Calculated properties

- CaSiTeO6 [P312]: r2SCAN occupation n_3p per Si atom 0.8, occupied Si 3p band center relative to the valence band maximum -4.36 eV, occupation n_5s per Te atom 0.7, occupied Te 5s band center relative to the valence band maximum -9.19 eV, occupation n_5p per Te atom 1.3, occupied Te 5p band center relative to the valence band maximum -5.00 eV
- MgSc5N6 [No. 12]: r2SCAN small-sphere absorption in water over the 400–700 nm range 9.5 μm²/μm³, small-sphere absorption in water over the 700–1350 nm range 18 μm²/μm³
- SrAu6Ge2 [No. 123]: r2SCAN plasma frequency 5.27 eV, root mean square (RMS) electron velocity on the Fermi surface 8.49 ×10⁵ m/s, product of electrical resistivity ρ and carrier mean free path λ 15.7 ×10⁻¹⁶ Ω m², smallest principal plasma frequency 4.85 eV, maximum plasma energy ħω_p 5.47 eV, ρ × λ (best axis) 14.7 ×10⁻¹⁶ Ω m²
- Hf2WAl3 [No. 166], +3% uniaxial strain along [0001]: PBEsol wavenumber of the lowest-lying optical phonon at the Brillouin zone centre (negative if imaginary) 98.93 cm^-1
- Ru2Si [No. 225], at 4 GPa: CHGNet 0.3.0 (machine-learned potential) wavenumber of the lowest-lying optical phonon at the Brillouin zone centre (negative if imaginary) 164.9 cm^-1
- monoclinic WP2, Ir dopant on a W site, 1 in 12: rev-vdW-DF2 D(E) averaged from about 0.4 eV below to about 0.4 eV above EF 0.304 states/eV per atom
- HfO2 [No. 29], +1% biaxial strain in the (100) plane: PBEsol (remark: without LO-TO splitting) highest phonon wavenumber at q = 0 (without LO–TO splitting) 713 cm^-1; vs experimental value: unstrained HfO2 (P21/c): highest zone-centre phonon 773 cm⁻¹ (Raman scattering)
- Au2BiP2 [No. 63]: r2SCAN ε1 at 633 nm -3.3, imaginary permittivity ε″ at 633 nm 16
- Mn2Co3Al [No. 164], (01-11)-oriented surface: r2SCAN surface energy per unit area 2.19 J m-2
- HfZn2Ge [No. 123]: PET-MAD-S 1.6 (machine-learned potential) wavenumber of the lowest-lying optical phonon at the Brillouin zone centre (negative if imaginary) 81.26 cm^-1
- Pd3Zn [No. 139]: r2SCAN total magnetic moment per atom 0.07 Bohr magnetons per atom
- NbAu3 [No. 129]: r2SCAN volumetric mass density 15.97 g cm⁻³, mean nearest-neighbour distance 2.863 Å, a-axis length 3.481 Å, cell parameter along the c axis 11.73 Å, avg. NN distance at the Nb site (9 neighbors) 2.870 Å
- La3CoAl3Si2 [No. 189]: HSE06 formation energy from the elements -0.59 eV per atom
- GdBiTe3 [No. 166]: HSE06 theoretical bandgap 1.38 eV
- HfSiO4 [No. 141], Al–P complex (Al_Si–P_Si): r2SCAN (remark: Al_Si–P_Si(-2) has rearranged away from the named sites) pair binding energy ((Al_Si-P_Si)′′ from Al_Si′ + P_Si′, positive = bound) -0.17 eV
- Mg3Cd3S2Te4 [No. 1]: r²SCAN+rVV10 theoretical maximum bandgap in the neighbourhood of the Fermi energy 1.624 eV, theoretical electronic gap between occupied and empty levels 1.624 eV